Experimental results

Researchers measured LiV2O4 (cubic spinel, Fd-3m, 56 atoms per cell, diffraction) and found that its volume of the unit cell is 559.5 Å³. When Ce6Mg23Si (Fm-3m, Z = 4, 298 K, diffraction) is measured, the volume of the unit cell is 3103 Å³. When NaV2O5 (Pmn21, 16 atoms per cell, diffraction) is measured, the volume of the unit cell is 196 Å³. When TbFe6Ge6 (Cmcm, 52 atoms per cell, single crystal, 250 K, single-crystal X-ray diffraction) is measured, the volume of the unit cell is 738.2 Å³. When C4H8NO6SeV (P-1, Z = 2, 100 K, diffraction) is measured, the volume of the unit cell is 421.9 Å³. Researchers measured CsHgF3 (cubic perovskite, Pm-3m, 5 atoms per cell) and found that its volume of the unit cell is 95.44 Å³. Researchers measured CuCrO2 (R-3m, hexagonal axes, Z = 3, powder) and found that its volume of the unit cell is 130.6 Å³. When MnTe (hexagonal, P63/mmc, Z = 2) is measured, the volume of the unit cell is 100.1 Å³. Researchers measured C11H7ClO3 (P-1, 44 atoms per cell, 290 K, diffraction) and found that its volume of the unit cell is 478.5 Å³. Researchers measured Sr3V4CdO14 (P41212, Z = 4, diffraction) and found that its volume of the unit cell is 1273 Å³. When NdS (Fm-3m, Z = 4, powder X-ray diffraction) is measured, the volume of the unit cell is 184.6 Å³. When FeCuSe2 (P-42c, 16 atoms per cell, diffraction) is measured, the volume of the unit cell is 337.9 Å³. Researchers measured HgAl2Te4 (defect chalcopyrite, I-4, Z = 2, 298 K, structure assignment uncertain) and found that its volume of the unit cell is 436.5 Å³. Researchers measured C4H7NS2I2 (Cc, 64 atoms per cell, 293 K, diffraction) and found that its volume of the unit cell is 996.9 Å³. When Ba2MnH6O6 (P21/c, Z = 2, 298 K, diffraction) is measured, the volume of the unit cell is 333.1 Å³. When NbSe2 (P63/mmc, 6 atoms per cell, X-ray diffraction) is measured, the volume of the unit cell is 129.3 Å³. Researchers measured TmMo6Se8 (rhombohedral, R-3, 45 atoms per cell, hexagonal axes) and found that its volume of the unit cell is 898 Å³. Researchers measured CeSb (rock salt, Fm-3m, 8 atoms per cell) and found that its volume of the unit cell is 263.4 Å³. Researchers measured SrCu2Si2 (I4/mmm, Z = 2, diffraction) and found that its volume of the unit cell is 176.4 Å³. When Hg2Mg2F6S (pyrochlore, Fd-3m, 88 atoms per cell) is measured, the volume of the unit cell is 1224 Å³. When LaRu2 (Fd-3m, Z = 8, experimental value quoted from Compton and Matthias) is measured, the volume of the unit cell is 456.9 Å³. Researchers measured C5H9CuNO5 (P-1, Z = 2, 193 K, diffraction) and found that its volume of the unit cell is 412.7 Å³. Researchers measured CsCrCl3 (P63mc, 10 atoms per cell, diffraction) and found that its volume of the unit cell is 283.8 Å³. Researchers measured Cr3Ir (Pm-3n, 8 atoms per cell, diffraction) and found that its volume of the unit cell is 102.8 Å³. When C7H6CuIN4 (P-1, Z = 2, 293 K, diffraction) is measured, the volume of the unit cell is 471 Å³. When C4H5O2NF2 (P21/c, Z = 4, 293 K, diffraction) is measured, the volume of the unit cell is 531.7 Å³. When TiO (α, face-centred cubic, Fm-3m, Z = 4) is measured, the volume of the unit cell is 72.51 Å³. Researchers measured Cs2HgCl4 (Pnma, Z = 4, diffraction) and found that its volume of the unit cell is 983.8 Å³. When RuNb (β austenite, B2, Pm-3m, Z = 1, high-temperature phase) is measured, the volume of the unit cell is 32.31 Å³. When SrCuO2 (P4/mmm, Z = 1) is measured, the volume of the unit cell is 52.97 Å³. Researchers measured BaCuSi2O6 (I-4m2, Z = 4, diffraction) and found that its volume of the unit cell is 552.1 Å³. When CsOs2O6 (beta-pyrochlore, cubic, Fd-3m, 72 atoms per cell, 300 K, powder XRD) is measured, the volume of the unit cell is 1045 Å³.